Computed values

| crystal | space group | method | result | measured |
|---|---|---|---|---|
| Fr3PoF8 | I-42m | HSE06 | theoretical minimum direct energy gap 2.36 eV | - |
| Sn₂Al₂Ca₃SiO₁₂ | No. 142 | HSE06 | theoretical minimum direct energy gap 5.53 eV; theoretical density 4.43 g/cm³; decomposition energy ΔE_d (compound minus competing phases) -15 meV per atom | - |
| Ca₈As₅H | No. 82 | r2SCAN+rVV10 | theoretical minimum direct energy gap 1.90 eV | - |
| potassium lithium indium phosphide (K₂LiInP₂) | No. 72 | HSE06 | theoretical minimum direct energy gap 2.11 eV; theoretical electronic band gap E_g with SOC included 2.07 eV | - |
| chalcopyrite GaLiTe₂ | No. 122 | r2SCANh | theoretical minimum direct energy gap 2.73 eV; theoretical electronic band gap E_g with SOC included 2.34 eV; theoretical density 4.60 g/cm³; decomposition energy ΔE_d (compound minus competing phases) -33 meV per atom | band gap = 2.31 eV (chalcopyrite) |
| P | No. 164 | HSE06 | theoretical minimum direct energy gap 2.46 eV; theoretical electronic band gap E_g with SOC included 0.81 eV | P (black phosphorus (orthorhombic), Cmce): band gap = 0.33 eV (4.4 K, scanning tunneling spectroscopy); P (black phosphorus (orthorhombic, layered), Cmce): band gap = 0.28 eV (12 K, FTIR reflectivity) |
| mercury zinc sulfide (Hg₂ZnS₃) | No. 36 | GW (G₀W₀@r2SCAN) | theoretical minimum direct energy gap 1.27 eV; QP renormalization factor Z_VBM 0.75; quasiparticle weight at the conduction band minimum 0.78; theoretical electronic band gap E_g with SOC included 1.25 eV; theoretical lowest direct energy gap with spin–orbit effects 1.25 eV | - |
| chalcopyrite GaCuS₂ | - | HSE06 | theoretical minimum direct energy gap 2.15 eV; theoretical electronic band gap E_g with SOC included 2.14 eV | band gap = 2.35 eV (powder, 295 K, diffuse reflectance), band gap = 2.4 eV (chalcopyrite, 300 K) |
| TiCuPS₅ | No. 2 | HSE06 | theoretical minimum direct energy gap 1.44 eV | - |
| indium tin selenide (In₄SnSe₈) | No. 160 | HSE06 | theoretical minimum direct energy gap 0.58 eV; theoretical electronic band gap E_g with SOC included 0.40 eV; theoretical lowest direct energy gap with spin–orbit effects 0.45 eV | - |
| Tl₂SeBr₂Cl₄ | No. 87 | HSE06 | theoretical minimum direct energy gap 2.97 eV; theoretical electronic band gap E_g with SOC included 2.61 eV; theoretical lowest direct energy gap with spin–orbit effects 2.92 eV | - |
| RaCa4Te5 | C2/m | HSE06 | theoretical minimum direct energy gap 2.82 eV; theoretical electronic band gap E_g with SOC included 1.99 eV; theoretical lowest direct energy gap with spin–orbit effects 2.57 eV | - |
| AgMnPaS4 | Imma | HSE06 | theoretical minimum direct energy gap 1.85 eV; theoretical electronic band gap E_g with SOC included 1.70 eV | - |
| sodium lanthanum tantalum oxide (NaLa₂Ta₃O₁₁) | No. 201 | r²SCAN | theoretical minimum direct energy gap 2.44 eV | - |
| BiZnO3 | R3 | HSE06 | theoretical minimum direct energy gap 2.25 eV; theoretical electronic band gap E_g with SOC included 1.47 eV | - |
| wolframite-type WMgO₄ | No. 13 | HSE06 | theoretical minimum direct energy gap 4.94 eV; theoretical electronic band gap E_g with SOC included 4.87 eV; theoretical lowest direct energy gap with spin–orbit effects 4.93 eV | optical gap = 4.17 eV (at an unstated temperature, by ultraviolet–visible spectroscopy, on a sample made by solid-state reaction), band gap = 4.95 eV (77 K, excitation threshold of thermally stimulated luminescence) |